DFT results

Within r2SCAN+rVV10 shifted to the HSE06 gap, Tl2SeBr2Cl4 (space group I4/m, no. 87) is found to have a direct absorption edge (α = 1 μm⁻¹) of 2.97 eV, a computed E_onset − E_g of 0.33 eV, a direct absorption edge (α = 10 μm⁻¹) of 3.06 eV, a coefficient of direct absorption for 589 nm light of 0.00 per μm and a theoretical maximum power conversion efficiency of a 0.5 μm thick solar cell from direct absorption of 4.3 %.
Within r²SCAN, Ti6ZnIn (space group Pm-3, no. 200) is found to have a mass per unit volume of 5.69 g/cc, an E_hull (compound itself excluded from the hull) of 28 meV/atom, an atomisation energy per atom of 4.14 eV atom⁻¹ and a density of states at the Fermi energy of 0.55 per eV per atom.
Within r²SCAN, Hf3Ge2 (space group P4/mbm, no. 127) (at 300 K) is found to have a cubic-to-harmonic force ratio in percent at classical thermal displacements of 12, a Γ_4ph as a percentage of Γ_total for heat-carrying phonons of 3 and a percentage of κ_lat carried by phonon coherences of 1.
Na2NdAcTe4 (space group P2/m, no. 10) was studied in HSE06 (remark: 4f levels left out), where its computed band-gap energy equals 1.97 eV.
Within r²SCAN, BaYPd2 (space group P4/mmm, no. 123) is found to have a density of states at the Fermi energy of 0.45 per eV per atom.
Within r²SCAN, Mg3Ti2O7 (space group Cmc21, no. 36) (remark: signs depend on the cell's orientation) is found to have a r33^el of 2.15 pm/V, a r42^el of 0.53 pm/V, a r23^el of 0.52 pm/V, a r13^el of 0.12 pm/V and a r51^el of 0.11 pm/V.
Within r2SCAN with HSE06 band edges, antisite Ga on the Ag sublattice in chalcopyrite AgGaS2 (in the growth that favours it most) (remark: further charges may be stable) is found to have a defect formation energy of the +2 charge state for E_F at the valence band edge of -1.20 eV, a defect formation energy of the +1 charge state for E_F at the valence band edge of 0.15 eV and a defect formation energy of the 0 charge state for E_F at the valence band edge of 1.57 eV.
Ca3Cu2Hg2P4 (space group P-3m1, no. 164) was studied in PET-OMAD-S (machine-learned potential) (remark: without LO-TO splitting), where its maximum zone-center phonon frequency (no LO-TO splitting) equals 265 1/cm.
Within r2SCAN, against HSE06's band edges, Sc at the Hf position in CeHf3O8 (space group P1, no. 1) is found to have a position of the defect's donor level below E_CBM of 2.52 eV, a trap depth of the deepest defect level, relative to the nearest band edge of 1.13 eV and a dopant acceptor level above the VBM of 1.13 eV.
Positive charge carriers (holes) in AgIn2SbTe2 (space group I-4m2, no. 119) was studied in r2SCAN + spin-orbit coupling (remark: The undoped crystal's own electrons and holes change the coefficient by 10 μV/K or more up to 10¹⁹ per cm³ at 300 K, up to 10¹⁹ at 600 K and up to 10²⁰ at 900 K, and the second set's often at heavier doping and lower temperature too. Those values, of which some even have their sign reversed, hang on the gap, and on giving electrons and holes the same relaxation time. r2SCAN usually makes a gap too narrow. HSE06 gives these bands a gap of 0.28 eV), where its peak τ-scaled power factor σS²/τ at 600 K equals 15 ×10¹⁰ W/(m K² s) and its peak τ-scaled power factor σS²/τ at 900 K equals 29 ×10¹⁰ W/(m K² s).
Zr4W2Al3C3 (space group C2/c, no. 15) was studied in r²SCAN, where its resistivity × MFP, worst axis equals 51.0 ×10⁻¹⁶ Ω m².
Within r2SCAN+U+rVV10, Tl4CrI6 (space group P4/mnc) is found to have a spin splitting between the valence band edges of 0.61 eV and an energy of the other spin channel's band edge above the conduction band minimum of 0.95 eV.
Within r²SCAN, Pt4Si (space group P4/nmm, no. 129) is found to have a ΔH_f of -0.48 eV atom⁻¹.
Within r²SCAN, ZrTiSbP (space group P-3m1, no. 164) is found to have a spectral position of the reflectivity minimum of 520 nm and a R_min at the reflectivity dip of 45 %.
Within r2SCAN+U, spinel ZnCr2O4 is found to have a shear modulus μ of 78.7 GPa, a modulus of elasticity in tension of 209 GPa, a ν of 0.33, a mass per unit volume of 5.36 g/cc, a modulus of hydrostatic compression of 199 GPa and a universal elastic anisotropy index of 0.22. When it is measured, the density is 5.3 g/cm³ (cubic spinel, specific gravity) and the bulk modulus is 183.1 GPa (spinel).
The (110) surface plane of Fe2CoNi (space group Pmmm, no. 47) (8.1 Å film) was studied in GGA-PBEsol, where its density of electronic states g(E) within roughly 0.2 eV on either side of the Fermi level equals 1.105 states/eV per atom, its spin polarisation in the vicinity of the Fermi level equals -57.27 % and its largest local magnetic moment (spin contribution) equals 2.721 Bohr magnetons.
Within r²SCAN, InGaO3 (space group R-3, no. 148) (at 300 K) is found to have a lattice heat conductivity of 11 W m⁻¹ K⁻¹, a lattice thermal conductivity without isotope scattering of 11 W m⁻¹ K⁻¹, a phonon thermal conductivity for a grain size of 100 nm of 6.1 W m⁻¹ K⁻¹, a lattice thermal diffusivity (D_lat) of 4.0 mm²/s, a volumetric heat capacity at constant volume of 2.88 MJ/(m³ K) and a heat-capacity-weighted anharmonic linewidth (% of frequency) of 2.1.
Within r2SCAN+rVV10, Ba6AsPo2I3 (space group C2/m, no. 12) is found to have an ω_p of 2.86 eV, a Fermi velocity v_F (rms) of 5.94 ×10⁵ m/s, a λ × ρ_0 of 36.5 ×10⁻¹⁶ Ω m², a lowest plasma frequency ω_p of 2.74 eV, a max. plasma freq. of 2.93 eV and a product of resistivity and electron mean free path along the most favourable axis of 35.1 ×10⁻¹⁶ Ω m².
Nb2Ni3 (space group C2/m) was studied in HSE12, where its computed band-gap energy equals 0.00 eV.
CdGaAsS (space group R3m) was studied in GGA-PBEsol, where its cell volume per atom equals 23.6 Å3/atom.
Within rev-vdW-DF2, Cu2HgSiSe4 (space group I-42m, no. 121) (remark: doubtful: the pseudopotential, basis or grid may have caused an error) is found to have a lowest Γ-point phonon frequency excluding acoustic modes (imaginary reported as negative) of -62.90 1/cm.
PuTiF6 (space group P-1, no. 2) was studied in r2SCAN+U, where its energy above the convex hull equals 92 meV/atom, its mass per unit volume equals 5.24 g/cc and its formation energy with SOC equals -3.834 eV atom⁻¹.
Within r2SCAN with HSE06 band edges, the Cu interstitial in Pb2ZrTiO6 (space group R3m, no. 160) (in the growth that favours it most) (remark: further charges may be stable) is found to have a defect formation energy of the +3 charge state for E_F at the valence band edge of -2.98 eV, a defect formation energy of the +2 charge state for E_F at the valence band edge of -2.11 eV, a defect formation energy of the +1 charge state for E_F at the valence band edge of -0.22 eV and a defect formation energy of the -1 charge state for E_F at the valence band edge of 6.93 eV.
β-LiPb (space group Pm-3m) was studied in r²SCAN, where its ΔH_f equals -0.32 eV atom⁻¹. Experimentally, it has a formation enthalpy of -61.2 kJ/mol (β-brass type, 298 K).
Sr2IrAgC (space group P4/mmm, no. 123) was studied in r²SCAN, where its electric field gradient V_zz at C equals -5.81 ×10²¹ V/m² and its EFG asymmetry parameter η at the C site equals 0.00.
Ba20Ru11IrO48 (space group Pm) was studied in r²SCAN, where its electron effective mass m_n* (density of states) equals 9.2 m0, its N_C (300 K) equals 7e+20 cm⁻³, its spacing of the two lowest conduction bands in the spin channel of the CBM equals 0.09 eV, its opposite-spin CB edge relative to the overall CB minimum equals 0.06 eV, its hole effective mass m_p* equals 11 m0 and its density of states effective mass of holes equals 5.8 m0.
Ga2O3(10-11) [R-3c] covered by Ca3BiN(100) [Pm-3m] was studied in r2SCAN+rVV10, where its work of separation W_sep equals 2.09 J/m^2 and its minimum interfacial distance equals 1.84 angstrom.
Ba2Ag4BiAs3 (space group P-4m2, no. 115) was studied in r2SCAN+rVV10, where its density of states at the Fermi level with spin-orbit coupling equals 0.29 per eV per atom.
Within r²SCAN, Ca2FePt3Ge4 (space group P-4m2, no. 115) is found to have an electric field gradient V_zz at Ca of 0.90 ×10²¹ V/m², an EFG asymmetry parameter η at the Ca site of 0.02, a magnitude of C_Q(Ca) of 0.884 MHz, a Ca NQR frequency ν_NQR (highest line) of 0.190 MHz and an EFG asymmetry parameter η at the Fe site of 0.00.
CaZrPt2 (space group P4/mmm, no. 123) was studied in r²SCAN, where its ε_2 at 3 eV excluding the intraband (Drude) term equals 6.8 and its ε_2 at 5 eV excluding the intraband (Drude) term equals 13.
Within r2SCAN+rVV10, C19H11NO3 (space group P-1) is found to have an occupation n_2p per N atom of 3.1 and a VBM-referenced center of mass of the occupied N 2p partial DOS of -5.47 eV.
Within r²SCAN, HfPdAu (space group C2/m, no. 12) is found to have a resistivity × MFP, worst axis of 18.5 ×10⁻¹⁶ Ω m².